Within r2SCAN+SOC, electrons in AgPdAuF6 in P42nm (remark: The undoped crystal's own electrons and holes change the coefficient by 10 μV/K or more up to 10¹⁹ per cm³ at 600 K and up to 10²⁰ at 900 K, and the second set's often at heavier doping and lower temperature too. Those values hang on the gap, and on giving electrons and holes the same relaxation time. r2SCAN usually makes a gap too narrow. HSE06 gives these bands a gap of 1.04 eV) is found to have a 300 K Seebeck coefficient when doped to 1e+18 carriers per cubic centimeter of -600 uV/K, a 300 K Seebeck coefficient when doped to 1e+19 carriers per cubic centimeter of -404 uV/K, a 300 K Seebeck coefficient when doped to 1e+20 carriers per cubic centimeter of -221 uV/K and a 300 K Seebeck coefficient when doped to 1e+21 carriers per cubic centimeter of -64 uV/K.
barium bismuth iron oxide (Ba₄Bi₃FeO₁₂) in Im-3m, no. 229 was studied in r2SCAN+U, where its DOS at the Fermi level equals 0.11 per eV per atom.
intermetallic Li₂Ac₃Tl₄ in C2/m, no. 12 was studied in r2SCAN, where its DOS at the Fermi level (SOC included) equals 0.47 per eV per atom.
intermetallic Y₅Rh₄In in P4/mmm, no. 123 was studied in r2SCAN, where its energy width ΔE of the hyperbolic window equals 0.00 eV and its mean ε2 over 800–2500 nm (interband only, no Drude term) equals 32.
Within HISS, wurtzite ZnO in P63mc (+0.5% uniaxial strain along [1-100]) is found to have a theoretical VBM–CBM gap of 3.5 eV. In the lab, unstrained ZnO (P63mc) shows a band gap of 3.37 eV (powder, 10 K, photoluminescence).
Within r2SCAN, rubidium cadmium indium iodide (RbCdInI₆) in P312, no. 149 is found to have an enthalpy of formation of -1.0 eV atom⁻¹.
scandium zinc germanide (Sc₃Zn₄Ge₄) in C2/m, no. 12 was studied in r2SCAN, where its distance between the nearest zinc and germanium atoms equals 2.38 angstrom, its distance between the nearest scandium and zinc atoms equals 2.88 angstrom and its distance between the nearest scandium and germanium atoms equals 2.93 angstrom.
Within r2SCAN, intermetallic CoIr₃ in P6₃/mmc, no. 194 is found to have a plasma frequency of 5.58 eV, a root mean square (RMS) electron velocity on the Fermi surface of 4.42 ×10⁵ m/s, an interconnect figure of merit ρλ of 7.48 ×10⁻¹⁶ Ω m², a min. plasma freq. of 5.54 eV, a max. plasma freq. of 5.68 eV and a ρλ along the most favorable axis of 6.59 ×10⁻¹⁶ Ω m².
Interstitial Zn in MgZn3Se4 in I-42m was studied in HSE06 (remark: further charges may be stable), where its double donor level (+1/+2) above Ev equals 2.26 eV, its double donor level (+1/+2) below Ec equals 0.42 eV, its donor level (0/+1) above Ev equals 2.35 eV and its donor level (0/+1) below Ec equals 0.32 eV.
Interstitial Al in magnesium tantalum nitride (MgTa₂N₄) in Cmcm, no. 63 was studied in the study of a defect (r2SCAN, against HSE06's band edges), where its E_f(defect) at EF = (EV + EC)/2 for the most favorable chemical potentials equals 0.34 eV and its interstitial formation energy at mid-gap (elemental reference) equals -2.28 eV.
Fe₀.₆₃Co₀.₁₃Hf₀.₁B₀.₁₄ glass was studied in r2SCAN (remark: a learned potential made the glass), where its specific heat capacity in the harmonic approximation at 100 K equals 0.199 J g⁻¹ K⁻¹, its specific heat capacity in the harmonic approximation at 150 K equals 0.271 J g⁻¹ K⁻¹, its specific heat capacity in the harmonic approximation at 200 K equals 0.312 J g⁻¹ K⁻¹, its specific heat capacity in the harmonic approximation at 250 K equals 0.337 J g⁻¹ K⁻¹, its specific heat capacity in the harmonic approximation at 300 K equals 0.353 J g⁻¹ K⁻¹ and its specific heat capacity in the harmonic approximation at 400 K equals 0.370 J g⁻¹ K⁻¹.
Within HSE06, Zn2AuInTe4 in I-42m is found to have a theoretical min. direct gap of 1.07 eV.
Ba₂Bi₂O₂Se₃ in C2/m, no. 12 was studied in r2SCAN+rVV10, where its B/G equals 1.75, its longitudinal sound velocity equals 3.37 km s⁻¹, its transverse acoustic velocity equals 1.92 km s⁻¹, its mean sound velocity vm equals 2.13 km s⁻¹, its ΘD equals 214 K and its minimum lattice thermal conductivity equals 0.45 W/m-K.
Within r2SCAN, indium gallium selenide (In₇GaSe₈) in R3m, no. 160 is found to have an incompressibility of 20 GPa.
A pair made of Y incorporated on the Hf sublattice and F incorporated on the O sublattice in hafnium zirconium oxide (HfZrO₄) in Pc, no. 7 (ordered alloy phase) was studied in HSE06 (remark: the host may rearrange around Y_Hf(+1)), where its pair binding energy (positive if bound) for Fermi level at the host's own trapped hole's level equals 0.08 eV.
Sm incorporated on the Ca sublattice in calcium bismuth fluoride (Ca₂BiF) in P2₁/c, no. 14 (reduced coordinates (0.36, 0.51, 0.22), position 4e) was studied in r2SCAN+rVV10 with HSE06 band edges (remark: 4f levels left out), where its donor level (0/+1) above Ev equals 1.44 eV and its donor level (0/+1) below Ec equals 0.12 eV.